DFT results

Task: estimate the r2SCAN meta-GGA result for SrRuRhAs2 in I-4m2.
Answer: volume-specific absorption cross-section σ_abs/V of a small sphere in H₂O (400–700 nm) 18 μm²/μm³ and volume-specific absorption cross-section σ_abs/V of a small sphere in H₂O (700–1350 nm) 6.0 μm²/μm³

Q: What does r2SCAN meta-GGA give for Ag9In2Sn in P4/mmm?
A: The CIE 1976 lightness is 92, the a* coordinate in CIELAB color space is 2, the b* is 13 and the chroma C* is 13.

Q: What does r2SCAN with HSE06 band edges give for the interface between Zr5Si3 and AlAs(001) (remark: this method failed a lab check: a barrier's change between two contacts on one III–V crystal; this method failed a lab check: a barrier's change between two nitrides or other such compounds on Si or Ge)?
A: The Schottky barrier Φ_n is 0.59 eV and the Schottky barrier Φ_p is 1.40 eV.

Task: estimate the r2SCAN meta-GGA result for CsC3ON3 in P21/c.
Answer: ⟨q_Bader⟩(Cs) 0.91 e, ⟨q_Bader⟩(C) 0.86 e, ⟨q_Bader⟩(O) -0.59 e and ⟨q_Bader⟩(N) -0.96 e

Q: What does r2SCAN meta-GGA give for Li3Ni4CoO8 in C2/m?
A: The width of the photon-energy range with indefinite permittivity is 0.00 eV, the CIELAB chroma C*_ab is 5, the perceptual lightness L* is 55, the red–green coordinate a* is -3, the b* is -4 and the planar-surface α_s is 76 %.

Q: What does r2SCAN meta-GGA give for Nb3WMn8 in P3m1 (remark: metallic, and in good metals electrons carry most of the heat)?
A: The Pugh ratio (K/G) is 1.14, the longitudinal acoustic velocity is 5.47 km s⁻¹, the transverse speed of sound is 3.47 km s⁻¹, the Debye-averaged speed of sound is 3.82 km s⁻¹, the T_Debye is 468 K and the minimum lattice thermal conductivity κ_min is 1.2 W/m-K.

Task: estimate the r2SCAN+rVV10 result for melt-quenched amorphous (HfO2)0.742(Nb2O5)0.145(Al2O3)0.113 (remark: a learned potential made the glass).
Answer: k_min(300 K) in the Cahill-Pohl model 1.0 W/m-K, high-T Cahill-Watson-Pohl minimum thermal conductivity 1.2 W/m-K, compressional wave velocity 5.33 km s⁻¹ and v_T 2.77 km s⁻¹

Task: estimate the RS-DDH+SOC result for Fr2NaGaF6 in Fm-3m (lattice fixed to that of Fr2NaInF6).
Answer: calculated energy band gap 9.4 eV

Task: estimate the r2SCAN meta-GGA result for Rb4MgCdPb2 in C2/m.
Answer: E_hull 0.0 meV/atom, E_coh 1.67 eV atom⁻¹, mass per unit volume 4.26 g/cm3 and SOC-corrected formation energy -0.264 eV atom⁻¹

Task: estimate the r2SCAN meta-GGA result for Na2Pt3O8 in C2/m.
Answer: shortest Pt–O bond length 1.96 Å and shortest Na–O bond length 2.32 Å

Q: What does r2SCAN meta-GGA give for Zr6MoZn in I4/mmm?
A: The Zr 4d electron count per atom (filled states) is 3.1, the band center ε_4d − E_F of occupied Zr states is -1.38 eV, the Mo 4d electron count per atom (filled states) is 5.6, the band center ε_4d − E_F of occupied Mo states is -1.45 eV, the Zn 3d electron count per atom (filled states) is 9.9 and the band center ε_3d − E_F of occupied Zn states is -7.22 eV.

Task: estimate the r2SCAN+rVV10 result for melt-quenched amorphous (ZnO)0.6(SiO2)0.2(WO3)0.2 (remark: a learned potential made the glass).
Answer: harmonic specific heat at 500 K 0.525 kJ/(kg K) and harmonic specific heat at 600 K 0.546 kJ/(kg K)

In the lab, Y4Ni6Al23 (C2/m) shows a formation enthalpy of -1670 kJ/mol (high-temperature direct synthesis calorimetry).
Task: estimate the r2SCAN meta-GGA result for Y4Ni6Al23 in C2/m.
Answer: E_f -0.5 eV atom⁻¹

Task: estimate the r2SCAN shifted to the HSE06 gap result for NiAl2S4 in Imma.
Answer: calculated offset of the absorption onset above the band gap 0.43 eV, threshold energy for direct absorption of 10 per micrometer 2.66 eV, direct optical absorption coefficient α at λ = 589 nm 0.13 per μm and maximum theoretical PV efficiency for a 0.5-micrometer-thick absorber (direct absorption only) 14.3 %

Task: estimate the HSE06 hybrid DFT result for YWB4 in Pbam.
Answer: E_f -0.6 eV atom⁻¹

Task: estimate the r2SCAN meta-GGA result for CaLa5Y4 in P4/mmm.
Answer: calculated energy band gap 0.0 eV

Task: estimate the HSE06 hybrid DFT result for chalcopyrite-type CuPN2 (biaxial ε_∥ = -1.6%, (110) plane).
Answer: calculated energy band gap 3.2 eV

Task: estimate the r2SCAN+rVV10 result for MgTiTe in P3m1.
Answer: V/N 28 Å^3/atom

Q: What does r2SCAN+rVV10 give for GaAl2Te3 in C2/m (T = 600 K)?
A: The intragrain lattice thermal conductivity along a for a grain size of 100 nm is 0.62 W/m-K, the intragrain lattice thermal conductivity along b for a grain size of 100 nm is 3.8 W/m-K and the κ_L along c in a single 100 nm grain is 0.86 W/m-K.

Q: What does r2SCAN meta-GGA give for PbB4O7 in Pmn21?
A: The elastic stiffness constant C11 is 301 GPa, the elastic stiffness constant C12 is 81.5 GPa, the elastic stiffness constant C13 is 68.9 GPa, the elastic stiffness constant C22 is 342 GPa, the elastic stiffness constant C23 is 62.5 GPa and the elastic stiffness constant C33 is 366 GPa.

Q: What does r2SCAN+rVV10 with HSE06 band edges give for hydrogen in an interstitial position (H_{i}) in CdGaSbSe in R3m (growth conditions giving the lowest defect formation energy)?
A: The defect formation energy E^f for a mid-gap Fermi level is 1.73 eV.

Task: estimate the HSE06 hybrid DFT result for CsK2PuCl5 in Immm.
Answer: calculated energy band gap 0.8 eV

Q: What does r2SCAN+rVV10 give for La6BiAs5 in C2/m?
A: The La 5d electron count per atom (filled states) is 1.9, the La 4f electron count per atom (filled states) is 0.2, the band center ε_4f − E_F of occupied La states is -1.19 eV, the Bi 6s electron count per atom (filled states) is 1.6, the band center ε_6s − E_F of occupied Bi states is -9.96 eV and the Bi 6p electron count per atom (filled states) is 3.8.

Task: estimate the r2SCAN meta-GGA result for CaAu(SeO3)2 in C2/c.
Answer: main component V_zz of the EFG tensor at Ca -0.76 ×10²¹ V/m², asymmetry parameter of the electric field gradient at Ca 0.09, size of the Ca NMR quadrupolar coupling C_Q 0.753 MHz, highest Ca NQR frequency 0.161 MHz, main component V_zz of the EFG tensor at Se -35.3 ×10²¹ V/m² and asymmetry parameter of the electric field gradient at Se 0.17

Task: estimate the r2SCAN meta-GGA result for ZrV4S8 in P63/mmc.
Answer: Zr 4d electron count per atom (filled states) 2.6, V 3d electron count per atom (filled states) 3.9, centre of gravity of the occupied V 3d states with respect to the top of the valence band -2.39 eV, S 3p electron count per atom (filled states) 4.5 and centre of gravity of the occupied S 3p states with respect to the top of the valence band -3.99 eV

Q: What does r2SCAN meta-GGA give for CaIrPdGa2 in P4/nmm?
A: The ⟨q_Bader⟩(Ca) is 1.45 e, the ⟨q_Bader⟩(Ir) is -1.55 e, the ⟨q_Bader⟩(Pd) is -0.67 e and the ⟨q_Bader⟩(Ga) is 0.38 e.

Task: estimate the PET-MAD-S 1.6 (machine-learned potential) result for a (110) slab of ScHfCu in I4mm (8.9 Å thick).
Answer: E_surf 1.6 J/m2

Q: What does r2SCAN meta-GGA give for Ba5OSe4 in I4?
A: The ordinary index of refraction n_o (E ⊥ c) is 2.168 and the n (E ∥ c) is 2.173.

Q: What does r2SCAN+SOC give for holes in CuHg2AlS4 in I-4 (remark: The undoped crystal's own electrons and holes change the coefficient by 10 μV/K or more up to 10¹⁹ per cm³ at 600 K and up to 10²⁰ at 900 K, and the second set's often at heavier doping and lower temperature too. Those values, of which some even have their sign reversed, hang on the gap, and on giving electrons and holes the same relaxation time. r2SCAN usually makes a gap too narrow. HSE06 gives these bands a gap of 1.33 eV)?
A: The highest power factor normalised by the relaxation time at 300 K is 18 ×10¹⁰ W/(m K² s), the highest power factor normalised by the relaxation time at 600 K is 41 ×10¹⁰ W/(m K² s) and the highest power factor normalised by the relaxation time at 900 K is 49 ×10¹⁰ W/(m K² s).

Experimentally, LiBH4 (Pnma) has a bulk modulus of 14.5 GPa.
Task: estimate the r2SCAN meta-GGA result for LiBH4 in Pnma.
Answer: bulk modulus −V(∂P/∂V) 13.6 GPa

Q: What does r2SCAN+U give for a (10-11) slab of Ca4NiO6 in R-3c (outermost layer Ca, subsurface O, from the bulk band edges)?
A: The surface EA is 3.2 eV.

Q: What does r2SCAN meta-GGA give for YSc3Pd4 in P4/mmm?
A: The shortest Sc–Pd bond length is 2.85 Å and the shortest Y–Pd bond length is 2.95 Å.